Simulation summary

Mn4C (space group Pm-3m), on the lattice of Mn4N by LDA+SOC → net magnetization 1.48 Bohr magnetons per atom
IGZO (InGaZnO4) (space group P2/m, No. 10), v_Ga–Li_Zn pair, ordered mixed crystal by r²SCAN (remark: the host may rearrange around Li_Zn–v_Ga(-1); Li_Zn–v_Ga can rearrange into a lower defect) → metastable E(-/2-) - E_VBM 1.07 eV
Hf3CAs (space group Cmcm) by r²SCAN → average Bader charge of Hf 1.38 e, average Bader charge of C -2.28 e, average Bader charge of As -1.85 e
Bi2Cu(SeO3)4 (space group P21/c) by r²SCAN → distance to the convex hull 0.0 meV/atom, cohesive energy E_c 3.76 eV per atom, crystallographic density D_x 5.56 g/cm3, ΔH_f (incl. SOC) -0.927 eV per atom
intermetallic ScCoRuSn (space group F-43m, No. 216) by r²SCAN → ω_p 1.31 eV, root-mean-square Fermi velocity 2.40 ×10⁵ m/s, bulk resistivity × electron mean free path 100 ×10⁻¹⁶ Ω m²
barium yttrium copper germanide (BaYCu2Ge2) (space group P-3m1, No. 164) by GGA-PBEsol → softest optical mode frequency at q = 0 (negative if unstable) 67.82 cm⁻¹
yttrium rhodium boride (Y2Rh6B) (space group Fm-3m, No. 225) by r²SCAN → 4d-projected electron count per Y site in the occupied bands 2.1, band center ε_4d − E_F of occupied Y states -2.54 eV, 4d-projected electron count per Rh site in the occupied bands 8.2, band center ε_4d − E_F of occupied Rh states -2.42 eV, 2p-projected electron count per B site in the occupied bands 2.4, band center ε_2p − E_F of occupied B states -4.44 eV
intermetallic Pd5Ag2Sn (space group I4/mmm, No. 139) by r²SCAN → net magnetization 0.00 Bohr magnetons per atom
lead tin vanadium chloride (PbSnVCl6) (space group P-31c, No. 163) by r²SCAN+U+rVV10 → distance to the convex hull 72 meV/atom, crystallographic density D_x 4.01 g/cm3, ΔH_f (incl. SOC) -1.275 eV per atom
lithium yttrium bromide (Li3YBr6) (space group C2/c, No. 15) by r²SCAN+rVV10 shifted to the HSE06 gap → direct absorption edge (α = 1 μm⁻¹) 5.53 eV, computed absorption onset energy minus bandgap 0.24 eV, direct absorption edge (α = 10 μm⁻¹) 5.74 eV, linear absorption coefficient (direct transitions, 589 nm) 0.00 per μm, ideal solar cell efficiency for a 0.5 μm thick absorber with direct absorption only 0.0 %
yttrium bismuth phosphide (Y7BiP5) (space group Cmcm, No. 63) by r²SCAN+rVV10 → net magnetization 0.00 Bohr magnetons per atom
Ce3(BO3)2Cl3 (space group P63/m) by r²SCAN+U → Cl c-axis RMS displacement at 298 K 0.127 angstrom, Cl RMS displacement ⊥ c at 298 K 0.107 angstrom
calcium palladium vanadium oxide (CaPd3V4O12) (space group R-3, No. 148) by r²SCAN+U → V/N 10.2 Å³/atom; vs lab value: CaPd3V4O12 (Im-3): volume 10.14 Å³/atom (300 K, diffraction)
iron boride (Fe3B2) (space group P4/mbm, No. 127) by r²SCAN → V/N 8.8 Å³/atom
cobalt indium tin sulfide (Co3InSnS2) (space group R-3m, No. 166) by r²SCAN → B/G 1.68, compressional wave velocity 5.29 km s⁻¹, transverse speed of sound 3.05 km s⁻¹, average elastic wave velocity v_m 3.38 km s⁻¹, θ_D 405 K, minimum lattice thermal conductivity κ_min 1.0 W m-1 K-1
CaLu2O4 (space group Pnma) by Boltzmann equation in r²SCAN → r2SCAN BTE coherent share of κ_lat at 300 K 15.12 %, r2SCAN Boltzmann-transport lattice thermal conductivity anisotropy (highest/lowest direction) at 300 K 2.54, minimum over directions of the lattice thermal conductivity κ_l at 300 K from r2SCAN Boltzmann transport 2.00 W m-1 K-1, mean ratio of phonon line width to phonon frequency at 300 K (DFT-BTE, r2SCAN) 3.88 %, average lattice thermal conductivity at 300 K (r2SCAN) 3 W m-1 K-1
lanthanum silver telluride (LaAg5Te4) (space group Immm, No. 71) by r²SCAN+rVV10 → distance to the convex hull 84 meV/atom, cohesive energy E_c 3.47 eV per atom, crystallographic density D_x 7.14 g/cm3, ΔH_f (incl. SOC) -0.450 eV per atom
sodium lithium calcium chloride (NaLiCa2Cl6) (space group R3, No. 146) by r²SCAN+rVV10 → electron effective mass for density of states calculations 0.48 mₑ, N_c at 300 K 8.3e+18 per cm³, energy of the next conduction band above the lowest one 0.45 eV, effective hole mass 4.7 mₑ, m*_DOS,h 4.7 mₑ, valence band effective density of states N_v at 300 K 2.6e+20 per cm³
B-Ta2O5 (space group C2/c), interstitial Cu by DD-RSH-CAM (remark: further charges may be stable) → ZPL for capture of a valence-band hole (initial charge state +1) 4.23 eV, lattice relaxation energy for hole capture by the +1 charge state 1.36 eV, ⟨ħω⟩ (h⁺ capture, initial q = +1) 54 meV, classical activation energy for non-radiative capture of a hole by the defect with charge +1 1.51 eV, PL band maximum ħω_max for radiative capture of a VBM hole in charge state +1 2.87 eV, full width at half maximum of the emission band at 300 K for hole capture at charge +1 0.72 eV
Pd7InBi2 (space group I4/mmm) by r²SCAN → 4d-projected electron count per Pd site in the occupied bands 9.4, band center ε_4d − E_F of occupied Pd states -2.77 eV, 5s-projected electron count per In site in the occupied bands 1.1, band center ε_5s − E_F of occupied In states -6.13 eV, 5p-projected electron count per In site in the occupied bands 1.9, band center ε_5p − E_F of occupied In states -3.74 eV
Ga2AlN3 (space group Cm), Cm order with 44% unlike pairs by HSE06@PBE → computed bandgap energy 3.88 eV; vs lab value: Ga2AlN3 (alloy, P63mc): band gap 4.09 eV (film, photoluminescence peak)
intermetallic Y2FeZn (space group P4/mmm, No. 123) by r²SCAN → site-projected magnetic moment of Y -0.20 μ_B, site-projected magnetic moment of Fe 2.75 μ_B, site-projected magnetic moment of Zn -0.04 μ_B
Sc2PtSi (space group Amm2) by r²SCAN → 3d-projected electron count per Sc site in the occupied bands 1.8, band center ε_3d − E_F of occupied Sc states -2.19 eV, 5d-projected electron count per Pt site in the occupied bands 9.0, band center ε_5d − E_F of occupied Pt states -3.83 eV, 3p-projected electron count per Si site in the occupied bands 3.3, band center ε_3p − E_F of occupied Si states -2.75 eV
MoS4Se4W3 (space group P3m1, No. 156) by r²SCAN+rVV10 → electron effective mass for density of states calculations 1.5 mₑ, N_c at 300 K 4.6e+19 per cm³, energy of the next conduction band above the lowest one 0.00 eV, effective hole mass 0.88 mₑ, m*_DOS,h 0.80 mₑ, valence band effective density of states N_v at 300 K 1.8e+19 per cm³
Y6Ga2S (space group P21/c) by r²SCAN → size of the S NMR quadrupolar coupling C_Q 2.81 MHz, highest pure quadrupole resonance frequency of sulfur 1.51 MHz
lithium zinc aluminum selenide (LiZn2AlSe4) (space group I-4, No. 82) by r²SCAN+D3(BJ) → softest optical mode frequency at q = 0 (negative if unstable) 75.66 cm⁻¹, ⟨ε_∞⟩ 5.470, directionally averaged long-wavelength refractive index 2.339, extraordinary minus ordinary refractive index -0.005
non-crystalline Al23.4La13.3Ta2.3O60.9 by r²SCAN+rVV10 (remark: a learned potential made the glass) → dens. 4.800 g/cm3, tensile modulus 100.542 GPa, mean cation coordination number 5.361, average distance between bonded atoms 2.128 angstrom, ΔE_f -3.420 eV per atom
CaIrO3 (space group Cmcm), Ca migration by the interstitial mechanism, path: the easiest by r²SCAN on a learned potential's paths → migration energy 1.07 eV
FH2O2Rb (space group P-42_1m, No. 113) by r²SCAN → valence-band separation E_v1 − E_v2 0.00 eV
FeLiO10Se4 (space group Pnc2, No. 30) by r²SCAN+U → B/G 1.68, compressional wave velocity 4.93 km s⁻¹, transverse speed of sound 2.84 km s⁻¹, average elastic wave velocity v_m 3.16 km s⁻¹, θ_D 398 K, minimum lattice thermal conductivity κ_min 1.1 W m-1 K-1
intermetallic Sc2Ni3 (space group Immm, No. 71) by r²SCAN → DOS(E_F) 1.08 per eV per atom
tantalum oxyphosphate (TaO(PO4)) (space group Pnma, No. 62) by r²SCAN → average electronic permittivity ε_el 3.41